Calculated properties

Compound & Theory & Longitudinal speed of sound [km/s] & Transverse speed of sound [km/s] & Debye temperature [K] & expt. \\
\hline
cubic yttrium oxide & vdW-DF-cx & 6.83 & 3.63 & 491 & longitudinal speed of sound 6.66 km/s (cubic, polycrystal, 298 K, resonance), transverse speed of sound 3.67 km/s (polycrystal, 99.99% dense, ultrasonic pulse-echo), Debye temperature 451 K \\
hcp cadmium & rev-vdW-DF2 & 2.86 & 1.38 & 163 & longitudinal speed of sound 2.78 km/s (plate (bulk) velocity), transverse speed of sound 1.5 km/s (293 K, isotropic solid), Debye temperature 209 K (low-temperature value) \\